When MnO (Fm-3m) is measured, the standard entropy is 59.71 J/(mol K) (298.15 K) and the heat capacity is 44.16 J/(mol K) (manganosite, 298 K). When rock-salt MnO (Fm-3m) (element: O) is calculated with harmonic phonons (r2SCAN+U, with PBEsol+U's Born charges), the ratio of the lowest phonon gap's upper edge to its lower (1 if there is no gap) by r2SCAN+U is 1, the zero-point energy by r2SCAN+U is 49.6 meV per atom, the vibrational entropy at 298 K by r2SCAN+U is 46.0 J/(mol K), the harmonic heat capacity at 298 K by r2SCAN+U is 42.8 J/(mol K), the mean frequency of O's phonons by r2SCAN+U is 347 cm⁻¹ and the mean force constant of O by r2SCAN+U is 121 N/m.
We ran PBEsol+DMFT on RhIrCr6 (Pm-3, No. 200) and found that its electronic heat capacity coefficient γ is 47.856 mJ/(mol K²).
When Cu4Sc3Si4 (Immm, No. 71) is calculated with r2SCAN, the isochoric heat capacity (50 K) is 43 J/(mol K), the isochoric heat capacity (100 K) is 130 J/(mol K), the isochoric heat capacity (200 K) is 217 J/(mol K), the isochoric heat capacity (298 K) is 245 J/(mol K), the isochoric heat capacity (600 K) is 266 J/(mol K) and the isochoric heat capacity (1000 K) is 272 J/(mol K).
We ran r2SCAN on Ni8GaSi2 (C2/m) and found that its energy above hull is 58 meV/atom, its cohesive energy is 4.84 eV/atom, its states at Fermi level is 0.64 per eV per atom, its unenhanced Sommerfeld coefficient is 16.6 mJ/(mol K²) and its density is 8.30 g/cm³.
We ran r2SCAN+rVV10 on non-crystalline hafnium silicon oxide (Si/(Hf+Si) = 0.27) (remark: a learned potential made the glass) and found that its vibrational entropy at 300 K is 2.25 k_B per atom and its zero-point energy is 77.5 meV/atom.
When Sc4ZnGa3 (Pmm2) is calculated with r2SCAN, the energy above hull is 44 meV/atom, the cohesive energy is 3.85 eV/atom, the states at Fermi level is 0.66 per eV per atom, the unenhanced Sommerfeld coefficient is 12.40 mJ/(mol K²) and the density is 4.86 g/cm³.
We ran r2SCAN on Pd12Y3Sb (P4/mmm, No. 123) and found that its energy above hull is 10 meV/atom, its cohesive energy is 4.77 eV/atom, its states at Fermi level is 0.27 per eV per atom, its unenhanced Sommerfeld coefficient is 10.2 mJ/(mol K²), its density is 10.21 g/cm³ and its formation energy with spin-orbit coupling is -0.753 eV/atom.
When Pt4Ni3Co (I4/mmm, No. 139) is calculated with r2SCAN, the energy above hull is 2 meV/atom, the cohesive energy is 5.31 eV/atom, the states at Fermi level is 1.00 per eV per atom, the unenhanced Sommerfeld coefficient is 18.80 mJ/(mol K²), the density is 15.96 g/cm³ and the formation energy with spin-orbit coupling is -0.126 eV/atom.
When MgPdAl2 (Pnma) is calculated with r2SCAN, the energy above hull is 0.0 meV/atom, the cohesive energy is 3.80 eV/atom, the states at Fermi level is 0.19 per eV per atom, the unenhanced Sommerfeld coefficient is 1.84 mJ/(mol K²) and the density is 4.48 g/cm³.
When Mg2Au4Zn3 (C2/m) is calculated with r2SCAN, the energy above hull is 38 meV/atom, the cohesive energy is 2.75 eV/atom, the states at Fermi level is 0.25 per eV per atom, the unenhanced Sommerfeld coefficient is 5.31 mJ/(mol K²), the density is 11.67 g/cm³ and the formation energy with spin-orbit coupling is -0.367 eV/atom.
Measurements on CrB2 (P6/mmm) find a Sommerfeld coefficient of 12.99 mJ/(mol K²) (at a low temperature, from the heat capacity, on a single crystal). When AlB2-type chromium diboride (CrB2) is calculated with PBEsol+DMFT, the electronic heat capacity coefficient γ is 13.113 mJ/(mol K²).
When non-crystalline Ge–Sb–Te (13 at.% Ge, 9 at.% Sb and 78 at.% Te) is calculated with r2SCAN+rVV10 (remark: a learned potential made the glass), the vibrational entropy at 300 K is 6.00 k_B per atom and the zero-point energy is 17.7 meV/atom.
When SiRu2O6 (P-31m, No. 162) is calculated with PBEsol+DMFT, the electronic heat capacity coefficient γ is 30.168 mJ/(mol K²).
We ran r2SCAN on GeTa2O6 (Cc) and found that its volume at 300 K is 12.73 Å³/atom, its density at 300 K is 7.69 g/cm³, its static bulk modulus is 122 GPa, its bulk modulus at 0 K is 120 GPa, its bulk modulus at 300 K is 120 GPa and its heat capacity at constant pressure at 300 K is 172.8 J/(mol K).
When Zn2MgN2 (P-3m1, No. 164) is calculated with r2SCAN, the vibrational entropy (50 K) is 9.0 J/(mol K), the vibrational entropy (100 K) is 31.5 J/(mol K), the vibrational entropy (200 K) is 77.5 J/(mol K), the vibrational entropy (298 K) is 115.0 J/(mol K), the vibrational entropy (600 K) is 193.0 J/(mol K) and the vibrational entropy (1000 K) is 254.5 J/(mol K).
When Ni3In7 with 3 of 6 Ni atoms replaced by Fe is calculated with r2SCAN (remark: it fails the test of stability), the volume change on forming from the elements is -7.05 %, the heat of formation is -0.0162 eV/atom and the energy above competing phases is 0.0751 eV/atom.
When amorphous Ge15Sb12Se47Te26 is calculated with r2SCAN+rVV10 (remark: a learned potential made the glass), the vibrational entropy at 300 K is 5.36 k_B per atom and the zero-point energy is 23.4 meV/atom.
When AlRhRuTi (P4mm, No. 99) is calculated with PET-OMAD-S (machine-learned potential), the lowest optical phonon at the zone centre (negative if imaginary) is 147.3 cm⁻¹, the mean linear thermal expansion coefficient at 300 K is 8.029 10⁻⁶/K, the thermal expansion coefficient across the c axis at 300 K is 8.239 10⁻⁶/K, the thermal expansion coefficient along the c axis at 300 K is 7.609 10⁻⁶/K, the mean Grüneisen parameter at 300 K is 1.781 and the heat capacity at constant pressure at 300 K is 91.16 J/(mol K).
When ScRu2Sb (Fm-3m) is calculated with r2SCAN, the energy above hull is 0.0 meV/atom, the cohesive energy is 5.45 eV/atom, the states at Fermi level is 0.04 per eV per atom, the unenhanced Sommerfeld coefficient is 0.40 mJ/(mol K²), the density is 9.59 g/cm³ and the formation energy with spin-orbit coupling is -0.651 eV/atom.
When Ba2Ge3 (Imm2, No. 44) is calculated with r2SCAN, the energy above hull is 105 meV/atom, the cohesive energy is 3.71 eV/atom, the states at Fermi level is 0.45 per eV per atom, the unenhanced Sommerfeld coefficient is 5.30 mJ/(mol K²) and the density is 5.10 g/cm³.
When Co2FeTi2 (Immm, No. 71) (uniaxial [001] strain of +1%) is calculated with PBEsol+DMFT, the electronic heat capacity coefficient γ is 37.825 mJ/(mol K²).
When PtPdMo3N (P213, No. 198) is calculated with r2SCAN, the energy above hull is 0.0 meV/atom, the cohesive energy is 5.58 eV/atom, the states at Fermi level is 0.23 per eV per atom, the unenhanced Sommerfeld coefficient is 3.30 mJ/(mol K²), the density is 12.54 g/cm³ and the formation energy with spin-orbit coupling is -0.330 eV/atom.
We ran PET-MAD, harmonic, at constant volume, on a structure that the potential relaxed and DFT didn't on TaW2N5 (Pbca) and found that its harmonic heat capacity at 298 K by a learned potential is 135.2 J/(mol K).
We ran r2SCAN on Al2Ni4Ti3 (P-3m1, No. 164) and found that its energy above hull is 26 meV/atom, its cohesive energy is 4.98 eV/atom, its states at Fermi level is 0.80 per eV per atom, its unenhanced Sommerfeld coefficient is 17.01 mJ/(mol K²) and its density is 6.16 g/cm³.
When Ag2Ni2SbO6 (C2/m) is calculated with r2SCAN+U, the energy above hull is 57 meV/atom, the states at Fermi level is 0.31 per eV per atom, the unenhanced Sommerfeld coefficient is 7.9 mJ/(mol K²), the density is 6.21 g/cm³ and the formation energy with spin-orbit coupling is -1.035 eV/atom.
We ran r2SCAN on amorphous Ca54Ti21Zr18Ni7 (remark: a learned potential made the glass; the alloy has partly unmixed) and found that its states at Fermi level is 1.1 per eV per atom and its bare Sommerfeld coefficient is 3.2 ×10⁻⁴ k_B/K per atom.
When RhSrBaGe (R3m, No. 160) is calculated with PBEsol+DMFT, the electronic heat capacity coefficient γ is 14.280 mJ/(mol K²).
We ran PBEsol+DMFT on Pt2TiSe6 (P-3m1, No. 164) (under 6 GPa) and found that its electronic heat capacity coefficient γ is 7.065 mJ/(mol K²).
When NiPdYBaO5 (P4mm, No. 99) is calculated with PBEsol+DMFT, the electronic heat capacity coefficient γ is 16.164 mJ/(mol K²).
When BeK4As2 (R-3m, No. 166) is calculated with r2SCAN+rVV10, the isochoric heat capacity (50 K) is 80.5 J/(mol K), the isochoric heat capacity (100 K) is 127.4 J/(mol K), the isochoric heat capacity (200 K) is 154.0 J/(mol K), the isochoric heat capacity (298 K) is 162.4 J/(mol K), the isochoric heat capacity (600 K) is 170.8 J/(mol K) and the isochoric heat capacity (1000 K) is 172.9 J/(mol K).
When a-Fe–Ni–Ta (57 at.% Fe, 27 at.% Ni and 16 at.% Ta) is calculated with r2SCAN (remark: a learned potential made the glass; some cells are partly ordered), the vibrational entropy at 300 K is 3.81 k_B per atom and the zero-point energy is 34.1 meV/atom.
When Mn2La2CGe2 (C2/m, No. 12) is calculated with PBEsol+DMFT, the electronic heat capacity coefficient γ is 20.363 mJ/(mol K²).